1T-iron diiodide / r²SCANh / spin magnetic moment μ_S on the iron atom 3.61 μ_B; vs measured: ordered moment 3.7 μB (for Fe)
siderite (iron(II) carbonate) (space group R-3c, No. 167) / rev-vdW-DF2 / spin magnetic moment μ_S on the iron atom 3.35 μ_B; vs measured: ordered moment 5 μB (calcite type, for Fe, neutron diffraction)
YFe3 (space group R-3m, No. 166) / PBEsol / spin magnetic moment μ_S on the iron atom 1.95 μ_B; vs measured: ordered moment 1.77 μB (polycrystal, for Fe, 2 K, mean over Fe sites)